Benchmark for LaAgSb2 (P4/nmm)

### Lattice constant c
| source | value | notes |
|---|---|---|
| HSE06+D3 | 10.67 Å | calculated |
| optB86b-vdW | 10.76 Å | calculated |
| r2SCAN | 11.09 Å | calculated |
| LDA | 10.55 Å | calculated |
| r2SCAN+D3 | 10.96 Å | calculated |
| r2SCAN0 | 11.12 Å | calculated |
| rev-vdW-DF2 | 10.78 Å | calculated |
| PBEsol | 10.65 Å | calculated |
| B3LYP | 11.39 Å | calculated |
| HSE06 | 11.04 Å | calculated |
| PBE | 10.95 Å | calculated |
| PBE0 | 11.04 Å | calculated |
| vdW-DF3-opt2 | 10.76 Å | calculated |
| optB88-vdW | 10.91 Å | calculated |
| experiment | 10.891 Å | tetragonal ZrCuSiAs-type, 300 K, powder XRD |

### Superconducting temperature
| source | value | notes |
|---|---|---|
| r2SCAN | 0 K | calculated |
| PBEsol+SOC | 0 K | calculated |
| experiment | 0.27 K | within the charge-density-wave state, by relaxation calorimetry, on a single crystal |

### Debye temperature
| source | value | notes |
|---|---|---|
| PBEsol | 238.3 K | calculated |
| PET-OMAD-S (machine-learned potential) | 214.5 K | calculated |
| PET-OMat-S (machine-learned potential) | 228.3 K | calculated |
| experiment | 260 K | layered tetragonal Sb-square-net structure, single crystal, calorimetric, relaxation calorimetry |

### Plasma energy
| source | value | notes |
|---|---|---|
| r2SCAN+rVV10 | 4.4 eV | calculated |
| PBEsol+SOC | 4 eV | calculated |
| r2SCAN+rVV10, from the Fermi surface | 4.37 eV | calculated |
| r2SCAN | 4.5 eV | calculated |
| experiment | 5.01 eV | single crystal, in the basal plane, 295 K, reflectivity |

### Bulk modulus
| source | value | notes |
|---|---|---|
| r2SCAN | 64 GPa | calculated |
| PET-OMat-S (machine-learned potential) | 58.3 GPa | calculated |
| r2SCAN+rVV10 | 68 GPa | calculated |
| PBEsol | 70.58 GPa | calculated |
| PET-OMAD-S (machine-learned potential) | 66.44 GPa | calculated |
| experiment | 74 GPa | powder, synchrotron XRD in a diamond anvil cell |

### Electron-phonon coupling
| source | value | notes |
|---|---|---|
| PBEsol+SOC | 0.31 | calculated |
| r2SCAN | 0.38 | calculated |
| experiment | 0.34 | single crystal, by McMillan's formula, McMillan formula with onset Tc = 0.29 K |